DFT results

Ca3Ga2Si3O12 (Ia-3d) by a hybrid's calculation of manganese's light (HSE06 ΔSCF on r²SCAN+U's structure, scaled to measurement) => energy of Mn²⁺'s emission 2.175 eV
a-SiAlON (33.9 at.% Si, 4.2 at.% Al, 37.8 at.% O and 24.2 at.% N) by r²SCAN+rVV10 (remark: a learned potential made the glass) => Cahill-Pohl minimum thermal conductivity at 300 K 1.4 W/(m K), Cahill-Pohl minimum thermal conductivity at high temperature 1.8 W/(m K), longitudinal speed of sound 8.02 km/s, transverse speed of sound 4.64 km/s
intermetallic PdAl2 (Fm-3m), at 4 GPa by MEAM (force field) => volume 15 Å³ per atom
yttrium germanide YGe3 (Pm-3m) by PET-OMAD-S (machine-learned potential) => lowest optical phonon at the zone centre (negative if imaginary) 36.79 cm⁻¹